Calculated properties

La2Pd3InSn4 (P-4m2) by DFT (r2SCAN) => mass per unit volume 8.34 g/cm³
HfLa3N4 (#31) by DFT (r2SCAN) => plasma energy ħω_p 1.37 eV, √⟨v_F²⟩ 2.69 ×10⁵ m/s, ρ0 × λ 71.8 ×10⁻¹⁶ Ω m², plasma frequency along the direction where it is lowest 0.94 eV, maximum Drude plasma frequency 1.64 eV, product of resistivity and electron mean free path along the most favourable axis 53.4 ×10⁻¹⁶ Ω m²
PtCo3La2As4 (#115) by DFT (r2SCAN) => plasma energy ħω_p 2.75 eV, √⟨v_F²⟩ 3.82 ×10⁵ m/s, ρ0 × λ 27.8 ×10⁻¹⁶ Ω m², plasma frequency along the direction where it is lowest 2.30 eV, maximum Drude plasma frequency 2.95 eV, product of resistivity and electron mean free path along the most favourable axis 24.2 ×10⁻¹⁶ Ω m²
Al7Zn2Ti2 (#12) by DFT (r2SCAN) => computed VBM–CBM gap 0.00 eV
cadmium telluride, chlorine interstitial migration, zinc-blende, singly positive by RPA+ on HSE06's orbitals (remark: this method missed its lab check) => migration barrier in all three dimensions 0.65 eV
GaAs/Hg0.125Zn0.875S0.6875Se0.3125, pseudomorphic on GaAs(110) by HSE06+SOC (remark: this method failed a lab check: barrier for electrons) => conduction band offset of Hg0.125Zn0.875S0.6875Se0.3125 with respect to GaAs -0.191 eV
ScMn2 (Cmcm) by DFT (r2SCAN) => plasma energy ħω_p 2.14 eV, √⟨v_F²⟩ 1.96 ×10⁵ m/s, ρ0 × λ 22.4 ×10⁻¹⁶ Ω m², plasma frequency along the direction where it is lowest 1.69 eV, maximum Drude plasma frequency 2.82 eV, product of resistivity and electron mean free path along the most favourable axis 13.0 ×10⁻¹⁶ Ω m²
Fe2TaB4 (#71) by DFT (r2SCAN) => ΔHf -0.45 eV atom⁻¹
Ni4GeB (#15) by DFT (r2SCAN) => germanium electric field gradient (Vzz) 5.63 ×10²¹ V/m², EFG asymmetry parameter η at the Ge site 0.45, magnitude of CQ(Ge) 26.7 MHz, frequency of the uppermost Ge NQR line 4.37 MHz, boron electric field gradient (Vzz) 0.80 ×10²¹ V/m², EFG asymmetry parameter η at the B site 0.77
CsSbSe2 (#14) by rVV10 => ΔHf -0.73 eV atom⁻¹
AlRhTi (#189) by DFT (r2SCAN) => titanium electric field gradient (Vzz) -1.26 ×10²¹ V/m², EFG asymmetry parameter η at the Ti site 0.56, magnitude of CQ(Ti) 7.55 MHz, frequency of the uppermost Ti NQR line 1.57 MHz, aluminum electric field gradient (Vzz) 2.20 ×10²¹ V/m², EFG asymmetry parameter η at the Al site 0.34
CaNiC2 (Amm2) by DFT (r2SCAN) => G 80 GPa, Young's modulus of elasticity 196 GPa
BeMgTe2 (#122), n-type carriers by HSE06+SOC => maximum power factor per unit relaxation time (PF/τ) for Seebeck magnitudes ≥ 100 μV/K at room temperature 2.6 ×10¹⁰ W/(m K² s), maximum power factor per unit relaxation time (PF/τ) for Seebeck magnitudes ≥ 100 μV/K at 600 K 14 ×10¹⁰ W/(m K² s)
AgBiSe2 (R-3m) by DFT (r2SCAN) => r²SCAN bandgap excluding SOC 1.39 eV [measured: AgBiSe2 (P-3m1): band gap = 0.6 eV (at an unstated temperature)]
Al4IrRh3 (#47) by DFT (r2SCAN) => G 115 GPa, Young's modulus of elasticity 294 GPa, Poisson ratio (ν) 0.28, mass per unit volume 9.53 g/cm³, bulk modulus −V(∂P/∂V) 224 GPa, Ranganathan–Ostoja-Starzewski anisotropy index 0.07
LaIr2SnP (P4/nmm) by DFT (r2SCAN) => dip position in the reflection spectrum 650 nm, reflectance at the dip minimum 46 %
FeZnBa2LiN3 (#9) by DFT (r2SCAN) => compression modulus 64 GPa
IrSc2O6 (#136) by DFT (r2SCAN) => computed VBM–CBM gap 0.34 eV
ScBiS3 (#161) by DFT (r2SCAN) => square root of the c-axis mean-square displacement (MSD) of Bi at 298 K 0.108 Å, root-mean-square displacement of bismuth perpendicular to the c axis at 298 K 0.112 Å, square root of the c-axis mean-square displacement (MSD) of Sc at 298 K 0.099 Å, root-mean-square displacement of scandium perpendicular to the c axis at 298 K 0.095 Å, square root of the c-axis mean-square displacement (MSD) of S at 298 K 0.110 Å, root-mean-square displacement of sulfur perpendicular to the c axis at 298 K 0.101 Å
Sr6MgTe8O22 (P1) by DFT (r2SCAN) => mean net atomic charge of Sr from Bader analysis 1.67 e, mean net atomic charge of Mg from Bader analysis 1.73 e, mean net atomic charge of Te from Bader analysis 2.12 e, mean net atomic charge of O from Bader analysis -1.30 e
Ca4LaO(BO3)3 (Cm), O vacancy, site 2a at 0.17 0 0.08 by hybrid DFT (HSE06) => transition level ε(-1/-2) measured from the VBM 5.88 eV, transition level ε(-1/-2) measured down from the CBM 0.18 eV
LaZnGa2Al4 (P4/mmm) by PET-MAD-S 1.6 (machine-learned potential) => wavenumber of the lowest-lying optical phonon at the Brillouin zone centre (negative if imaginary) 61.54 1/cm
SnIn5Mg8 (#82) by DFT (r2SCAN) => plasma energy ħω_p 4.49 eV, √⟨v_F²⟩ 7.00 ×10⁵ m/s, ρ0 × λ 19.0 ×10⁻¹⁶ Ω m², plasma frequency along the direction where it is lowest 4.29 eV, maximum Drude plasma frequency 4.87 eV, product of resistivity and electron mean free path along the most favourable axis 17.3 ×10⁻¹⁶ Ω m²
Y4BiTe3 (Cmmm) by r²SCAN+rVV10 => unscreened Drude plasma energy 4.64 eV, position of the lowest plasmon resonance 15.72 eV, total solar absorptance of an opaque surface 52 %, light transmittance τv of a 10 nm layer 62 %, width of the energy range where the principal components of Re ε differ in sign 0.00 eV, average interband dielectric loss factor ε″ over the 800–2500 nm band 2.9
Ge (100)/Mg2NF (100) heterojunction, coincidence cell 4 by r²SCAN+rVV10 with HSE06 band edges => valence band offset of Ge with respect to Mg2NF 2.31 eV, conduction band offset of Ge with respect to Mg2NF -0.693 eV
Ru3Ba4O10 (#64) by rVV10 => V/N 15.2 A^3/atom
ordered Ba0.5Sr0.5CaIn (#164) by DFT (r2SCAN) => R at λ = 450 nm 37 %, R at λ = 550 nm 56 %, R at λ = 633 nm 59 %, R at λ = 650 nm 58 %
YAs/InAlAs2 (110) Schottky contact by DFT (r2SCAN) => interfacial energy γ 0.608 J/m2
Ca3Ni2O6 (R-3c) by DFT (r2SCAN) => electron effective mass 2.13 m_0
CsClF2 (#166) by r²SCAN+D4 => ΔHf -1.85 eV atom⁻¹
SrAs2 (#11) by DFT (r2SCAN) => V/N 26.0 A^3/atom
C12H12Cl2N2O3 (#2) by r²SCAN+rVV10 => V/N 10.1 A^3/atom